DFT results

crystal, space group, case, observed, functional, remark, result
Cs2SnP2, "C2/c, monoclinic", -, -, r²SCAN+rVV10, -, magnetic moment 0.00 μ_B/atom
PaHfTc2, "Fm-3m, cubic", -, -, r²SCAN+rVV10, -, ρ 13.58 g/cm3; E_coh 7.09 eV per atom; total DOS at the Fermi energy 0.63 per eV per atom
LiMo2B6, "P6/mmm, hexagonal", -, -, r2SCAN meta-GGA, -, volume per atom 8.4 Å³/atom
K4PtTeSe4, Pmmm, -, -, r²SCAN+rVV10, -, ρ 4.64 g/cm3; E_coh 3.30 eV per atom
defect chalcopyrite CdGa2Se4, I-4, -, smallest direct gap 2.43 eV (optical absorption), GGA-PBEsol, -, calculated E_g (direct) 1.358 eV
AgCrF5, "C2/c, monoclinic", -, -, r²SCAN+U, -, ρ 4.59 g/cm3; formation energy with respect to competing phases 14 meV/atom
La3ScSb2As3, "P63/mcm, hexagonal", -, -, r2SCAN meta-GGA, -, magnetic moment 0.00 μ_B/atom
Sc2(CO3)F4, Amm2, -, -, HSE06 hybrid DFT, -, magnetic moment 0.00 μ_B/atom
SiP (silicon monophosphide), -, atomically thin sheet, -, PBE0@PBE, -, calculated band gap 3.16 eV
CoFe4GaO8, R3m, -, -, r²SCAN+U, -, ρ 5.31 g/cm3; formation energy with respect to competing phases 34 meV/atom
LiBePS4, "I-4, tetragonal", -, -, GGA-PBEsol, -, softest optical mode frequency at q = 0 (negative if unstable) 109.6 1/cm; average high-frequency dielectric constant 5.241; directionally averaged lattice thermal conductivity κ_L at 300 K 6.661 W m-1 K-1; κ_L perpendicular to c at 300 K 6.426 W m-1 K-1; lattice thermal conductivity κ_L along c at 300 K 7.131 W m-1 K-1; directionally averaged lattice thermal conductivity at 300 K without isotope scattering 6.710 W m-1 K-1
Rb2O2 (dirubidium peroxide), "P63/mmc, hexagonal", -, "Rb2O2 (orthorhombic, Immm): density 3.65 g/cm³", r2SCAN meta-GGA, -, ρ 4.08 g/cm3; formation energy with respect to competing phases 67 meV/atom; E_coh 2.85 eV per atom
Sc2OsPd, "Fm-3m, cubic", -, -, r2SCAN meta-GGA, -, ρ 9.47 g/cm3; E_coh 5.79 eV per atom; total DOS at the Fermi energy 0.26 per eV per atom
ZrNi3B2, "P-62m, hexagonal", -, -, GGA-PBE, -, magnetic moment 0.00 μ_B/atom
otavite (cadmium(II) carbonate), "R-3c, rhombohedral", -, -, PET-OMAD-S (machine-learned potential), -, directionally averaged lattice thermal conductivity κ_L at 300 K 3.785 W m-1 K-1; κ_L perpendicular to c at 300 K 3.759 W m-1 K-1; lattice thermal conductivity κ_L along c at 300 K 3.836 W m-1 K-1; directionally averaged lattice thermal conductivity at 300 K without isotope scattering 3.823 W m-1 K-1
PF3 (trifluorophosphine), "P63mc, hexagonal", -, -, r²SCAN+D4, -, ρ 2.13 g/cm3; formation energy with respect to competing phases 41 meV/atom
BeAl2S4, Pnma, -, -, r²SCANh, -, magnetic moment 0.00 μ_B/atom
K2TeS2, Imm2, -, -, r²SCAN+rVV10, -, heat of formation -0.95 eV per atom
KAlSi, "F-43m, cubic", -, -, GGA-PBEsol, doubtful: the gap is so narrow that the bands may be inverted, directionally averaged hole effective mass (harmonic mean) 0.077 m0
NbOCl3, P42nm, -, NbOCl3 (P-421m): volume 23.43 Å³/atom (diffraction), r²SCAN+D4, -, volume per atom 23.5 Å³/atom
Ga3AlN4, "I-42m, tetragonal", -, "Ga3AlN4 (alloy, P63mc): band gap 3.95 eV (film, 106 nm, 300 K, spectroscopic ellipsometry)", HSE06@PBE, -, calculated E_g (direct) 3.635 eV
CaICl (calcium chloride iodide), "Pmn21, orthorhombic", -, -, r²SCAN+rVV10, -, ρ 3.38 g/cm3; formation energy with respect to competing phases 38 meV/atom; E_coh 3.95 eV per atom
OsReO4, "P21212, orthorhombic", -, -, r2SCAN meta-GGA, -, volume per atom 10.3 Å³/atom
Mg2In3, P4/m, -, -, r2SCAN meta-GGA, -, ρ 5.58 g/cm3; E_coh 2.23 eV per atom; total DOS at the Fermi energy 0.362 per eV per atom